First-principles data

| compound | space group | theory | bulk modulus B [GPa] | measured |
|---|---|---|---|---|
| rubidium tetraphenylborate | I$\bar{4}$2m, tetragonal | r2SCAN+rVV10 | 10 | - |
| Ru$_{3}$Al$_{2}$Ge$_{4}$ | Cmcm, orthorhombic | r²SCAN | 178 | - |
| Y$_{3}$Au$_{2}$In | P4/mmm, tetragonal | r²SCAN | 81 | - |
| Ti$_{3}$GaC$_{2}$ MAX phase | - | r²SCAN | 173 | - |
| HfTa$_{4}$Ti$_{3}$Si$_{4}$ | Amm2, orthorhombic | r²SCAN | 186 | - |
| Sc$_{2}$Ni$_{4}$Pd$_{2}$B | P4/mmm, tetragonal | r²SCAN | 170 | - |
| TiPtSi | P63mc | PET-OMAD-S (machine-learned potential) | 168 | - |
| YAuZn3 | Cmcm | r²SCAN | 94 | - |
| KInTe$_{2}$ | I4/mcm, tetragonal | r²SCAN | 19 | - |
| Zn2GeO4 | R-3 | r²SCAN | 122 | bulk modulus 117.8 GPa (powder, 295 K, synchrotron X-ray diffraction in a diamond anvil cell) |
| Sc$_{4}$SiC$_{2}$Bi | P$\bar{6}$m2, hexagonal | r²SCAN | 103 | - |
| MnFePd6 | P4/mmm | r²SCAN | 175 | - |